With HSE06, we obtain for FrFe(CO3)2 in R-3 a calculated energy band gap of 3.51 eV.
Calculations on Ca2Rh2Ge in Fdd2 with r2SCAN yield an average net Bader charge per Ca atom of 1.35 e, an average net Bader charge per Rh atom of -1.22 e and an average net Bader charge per Ge atom of -0.26 e.
Calculations on BiPdSbO6 in P312 with r2SCAN yield a me* (∥ ab) of 0.62 m_e and a me*[001] of 0.68 m_e.
Calculations on an arsenic atom occupying an aluminum site (As_Al) in a-Al25Hf12.5O62.5 (mean across sites) with HSE06 (remark: this method missed its lab check; a learned potential made the glass) yield a vertical charge transition level above the VBM, charge +2 to +1 of 5.18 eV, a vertical CTL (+2 → +1) depth from the CBM of 0.55 eV, a vertical charge transition level above the VBM, charge +1 to +2 of 0.18 eV, a vertical CTL (+1 → +2) depth from the CBM of 5.55 eV, a vertical charge transition level above the VBM, charge +1 to 0 of 3.45 eV and a vertical CTL (+1 → 0) depth from the CBM of 2.28 eV.
With r2SCAN with HSE06 band edges, we obtain for Si on C's site in Mg2C3 in C2/m (site 2a at 0 0 0, in the growth that favours it most) a defect formation energy at mid-gap of 2.88 eV.
Calculations on a (110) slab of AgGaSi2As2P2 in P-4 with r2SCAN yield a surface formation energy of 0.88 J/m^2.
With r2SCAN, we obtain for YMg3Co in P2_1/m an E_form of 0.02 eV atom⁻¹.
Calculations on Cu2MgGeTe4 in I-42m with HSE06+SOC yield an intrinsic a-axis thermopower at 600 K of -119 uV/K, an intrinsic a-axis thermopower at 900 K of -54 uV/K, an intrinsic Seebeck coefficient along the c axis at 600 K of 65 uV/K and an intrinsic Seebeck coefficient along the c axis at 900 K of 131 uV/K.
With r2SCAN+rVV10, we obtain for TlAg2ICl2 in P2_1/m an average net Bader charge per Tl atom of 0.74 e, an average net Bader charge per Ag atom of 0.41 e, an average net Bader charge per I atom of -0.28 e and an average net Bader charge per Cl atom of -0.64 e.
With r2SCAN, we obtain for Be4As2Te in P42/nmc an incompressibility of 74 GPa.
With r2SCAN, we obtain for HfCo2Pd in P4/mmm a Hf spin moment magnitude (with SOC) of 0.28 Bohr magnetons, a Co spin moment magnitude (with SOC) of 1.34 Bohr magnetons and a total spin moment M_spin with spin–orbit coupling (SOC) of 1.86 μB per formula unit.
With r2SCAN, we obtain for Pb2CdSnTe4 in Cmme a calculated energy band gap of 0.00 eV.
With r2SCAN+rVV10, we obtain for a film of rhombohedral Pd20Te7 (01-12) on cubic ScAs (100) a separation work of 1.61 J/m^2, a shortest interatomic distance across the interface of 2.52 Å and a contact potential difference Φ(film) − Φ(substrate) of 0.35 eV.
With HSE06+SOC, we obtain for free carriers (electrons) in SrSc2S4 in Pnma a Seebeck coefficient at 300 K and a carrier concentration of 1e+18 cm⁻³ of -444 uV/K, a Seebeck coefficient at 300 K and a carrier concentration of 1e+19 cm⁻³ of -251 uV/K, a Seebeck coefficient at 300 K and a carrier concentration of 1e+20 cm⁻³ of -92 uV/K and a Seebeck coefficient at 300 K and a carrier concentration of 1e+21 cm⁻³ of -26 uV/K.
Experiment gives RuS2 (Pa-3) a volume of 14.72 Å³/atom (diffraction). With HSE06, we obtain for pyrite-type RuS2 in Pa-3 a V/N of 14.6 A^3/atom.
With r2SCAN, we obtain for L12 Ni3Ge (300 K) a frequency at which the normalised accumulated lattice thermal conductivity reaches 50% of 134 1/cm and a frequency at which the normalised accumulated lattice thermal conductivity reaches 90% of 215 1/cm.